Within DFT (r2SCAN), Pb2(IO3)(PO4) (space group P2_1/c) is found to have a density-of-states mass of conduction electrons of 2.6 m_e, a 300 K effective density of conduction-band states N_C of 1.1e+20 cm⁻³, an energy offset of the second conduction band from the first of 0.00 eV, a m_h of 4.2 m_e, a m*_DOS,h of 8.7 m_e and a 300 K effective density of valence-band states N_V of 6.4e+20 cm⁻³.
Te vacancy in Mg2CdTe3 (space group Cc) (site 4a at 0.37 0.09 0.12) was studied in DD-RSH-CAM (remark: further charges may be stable), where its ε(2+/0) − E_v equals 1.67 eV, its E_c − ε(2+/0) equals 1.63 eV, its ε(0/2-) − E_v equals 2.70 eV and its E_c − ε(0/2-) equals 0.60 eV.
Within DFT (r2SCAN), Sr3Ga4Al7 (space group C2/m) is found to have a volume-normalized absorption cross section of a small nanosphere in water (400–700 nm) of 11 μm²/μm³ and a volume-normalized absorption cross section of a small nanosphere in water (700–1350 nm) of 4.3 μm²/μm³.
NaCu2AuCl8 (space group P2/m) was studied in r2SCAN+rVV10, where its density-of-states mass of conduction electrons equals 14 m_e, its 300 K effective density of conduction-band states N_C equals 1.3e+21 cm⁻³, its splitting between the lowest CB and the next like-spin CB equals 0.00 eV, its m_h equals 11 m_e, its m*_DOS,h equals 9.2 m_e and its 300 K effective density of valence-band states N_V equals 7e+20 cm⁻³.
Within DFT (r2SCAN), ZnInPS (space group R3m) is found to have a one-dimensional rms displacement of Zn atoms at 0 K of 0.050 Å, a one-dimensional rms displacement of In atoms at 0 K of 0.041 Å, a one-dimensional rms displacement of P atoms at 0 K of 0.049 Å and a one-dimensional rms displacement of S atoms at 0 K of 0.051 Å.
Within r2SCAN+rVV10 with HSE06 band edges, the Ca-terminated orthorhombic perovskite-structured CaSnO3(010)–In(101) interface is found to have an electron barrier height of 0.31 eV.
Within DFT (r2SCAN), HfTi4Cu (space group P4/mmm) is found to have a bare plasma frequency ω_pl of 3.28 eV, a Fermi velocity v_F (rms) of 2.78 ×10⁵ m/s, a bulk resistivity × electron mean free path of 13.8 ×10⁻¹⁶ Ω m², an ω_p,min of 3.13 eV, a ħω_p (max) of 3.35 eV and a resistivity × MFP along the best axis of 12.7 ×10⁻¹⁶ Ω m².
Within r2SCAN with HSE06 band edges, the W interstitial in Si2(CN2)N2 (space group Aea2) (remark: further charges may be stable) is found to have a spectral width of the emission at T = 300 K (e⁻ capture, initial q = +1) of 0.74 eV.
Sc2CoAu (space group P4/mmm) was studied in DFT (r2SCAN), where its formation energy from the elements equals -0.56 eV/atom.
Within DFT (r2SCAN), PdBe12 (space group I4/mmm) is found to have an interband ε_2 at 0.5 eV of 37, an interband ε_2 at 0.75 eV of 35, an interband ε_2 at 1 eV of 27, an interband ε_2 at 1.25 eV of 23, an interband ε_2 at 1.5 eV of 21 and an interband ε_2 at 2 eV of 17.
Ge45S55 glass was studied in r2SCAN+rVV10 (remark: a learned potential made the glass), where its harmonic lattice specific heat C_V at 500 K equals 0.478 J/(g K) and its harmonic lattice specific heat C_V at 600 K equals 0.483 J/(g K).
CrB-type HfAl (space group Cmcm) was studied in DFT (r2SCAN), where its dω/dP of the highest-frequency phonon equals 4.7 cm-1/GPa, its −∂ln ν/∂ln V for the topmost phonon mode equals 1.44, its minimum mode Grüneisen parameter γ_min (ω ≥ 50 cm-1) equals 1.04 and its B_0 equals 124 GPa.
Within DFT (r2SCAN), CaPdGa (space group P2_1/c) is found to have an incompressibility of 61 GPa.
Within r2SCAN+rVV10, Nb7Te12 (space group C2/m) is found to have a shear modulus G of 28.0 GPa, an E-modulus of 70.3 GPa, a Poisson's coefficient ν of 0.26, a calculated density of 7.24 g/cm³, a bulk modulus under hydrostatic loading of 46.1 GPa and an A^U of 1.0.
Within DFT (r2SCAN), Fr2PdCl6 (space group Fm-3m) is found to have an average static dielectric constant of 5.0, an average polar phonon energy of 13 meV and a ⟨ħω_ph⟩ of 19 meV.
Within r2SCAN+rVV10, SrCa2MgBr8 (space group P2/m) is found to have an avg. Bader vol. (Sr) of 19.5 Å3, an avg. Bader vol. (Ca) of 13.9 Å3, an avg. Bader vol. (Mg) of 6.1 Å3 and an avg. Bader vol. (Br) of 40.5 Å3.
Within DFT (r2SCAN), Ag5SeO6 (space group C2/m) is found to have a mean imaginary dielectric constant ε₂ due to interband transitions at wavelengths of 800 to 2500 nm of 7.4.
C52H32N6 (space group P-1) (at 1 GPa) was studied in vdW-DF3-opt1, where its volume equals 9.3 Å^3/atom. In experiments on C52H32N6 (P-1) at ambient pressure, the volume is 10.63 Å³/atom (295 K, diffraction).
Na3In3HfS8 (space group R-3m) was studied in DFT (r2SCAN), where its calculated min. direct gap (incl. SOC) equals 1.91 eV.
A Sn substitutional on Ge (9-fold site) in Ta4Pt5Ge5 (space group P1) (1 in 10) was studied in DFT-PBEsol (remark: doubtful: it relaxed to a cell whose proportions differ from the given one's by over 8%), where its ΔE_sub equals 0.08 eV.
YMnAlS4 (space group Imma) was studied in DFT (r2SCAN), where its maximum local spin magnetic moment μ_spin within a sphere equals 4.38 μ_B and its relative energy of the lowest-lying non-altermagnetic spin structure (lowest altermagnet taken as zero) equals -8.7 meV per magnetic atom.
Within DFT (r2SCAN), the largely disordered Al3Cu/a-ZrO2 interface, with 2 interfacial O atoms per nm² (remark: a learned potential made the glass; this method failed its lab check) is found to have an effective work function of 3.711 eV.
SnS2 (space group I-42d) was studied in r2SCAN+SOC, where its spin-splitting energy ΔE (VB) equals 0.00 meV, its linear-in-k valence-band spin-splitting parameter equals 0.08 eV Å and its conduction-band spin splitting Δ_c equals 0.00 meV.
ordered Si0.5Sn0.5 (space group P6_3mc) (-2% biaxial strain in the (0001) plane) was studied in r2SCANh, where its volume equals 26.2 Å^3/atom.
YRhGa (space group Pnma) was studied in DFT (r2SCAN), where its resistivity–mean free path product along the worst axis equals 50.8 ×10⁻¹⁶ Ω m².
Within PET-OMAD-S (machine-learned potential), Be8Se7O (space group P3m1) is found to have a volume of 15.4 Å^3/atom.
La8RhIn2 (space group C2/m) was studied in DFT (r2SCAN), where its shear modulus G equals 14.9 GPa, its E-modulus equals 40.0 GPa, its Poisson's coefficient ν equals 0.34, its calculated density equals 6.88 g/cm³, its bulk modulus under hydrostatic loading equals 41.8 GPa and its A^U equals 1.0.
Electrons in KHgAs (space group P63/mmc) was studied in r2SCAN+SOC (remark: The undoped crystal's own electrons and holes change the coefficient by 10 μV/K or more up to 10¹⁹ per cm³ at 300 K, up to 10¹⁹ at 600 K and up to 10²⁰ at 900 K, and the second set's often at heavier doping and lower temperature too. Those values hang on the gap, and on giving electrons and holes the same relaxation time. r2SCAN usually makes a gap too narrow), where its maximum power factor divided by relaxation time at 300 K equals 5.4 ×10¹⁰ W/(m K² s), its maximum power factor divided by relaxation time at 600 K equals 15 ×10¹⁰ W/(m K² s) and its maximum power factor divided by relaxation time at 900 K equals 20 ×10¹⁰ W/(m K² s).
Y4GePSe2 (space group P2/m) was studied in DFT (r2SCAN), where its density of states at the Fermi level equals 0.22 per eV per atom.
Within DFT (r2SCAN), α-Na2NpO4 is found to have a density-of-states mass of conduction electrons of 15 m_e, a 300 K effective density of conduction-band states N_C of 1.5e+21 cm⁻³, a splitting between the lowest CB and the next like-spin CB of 0.00 eV, a m_h of 31 m_e, a m*_DOS,h of 13 m_e and a 300 K effective density of valence-band states N_V of 1.2e+21 cm⁻³.
Within DFT (r2SCAN), LaPdBeN (space group P4/nmm) is found to have a bare conduction-electron plasma energy E_p of 4.66 eV, a lowest principal unscreened plasma frequency of 4.10 eV, an energy of the lowest plasmon mode of 11.37 eV, a solar absorptivity of the opaque material of 54 %, a visible light transmittance of a 10 nm film of 47 % and an energy width ΔE of the hyperbolic window of 0.00 eV.
SrLa2Fe2O7 (space group I4mm) was studied in r2SCAN+U and HSE06, where its frequency of the highest polar LO mode equals 717 cm^-1.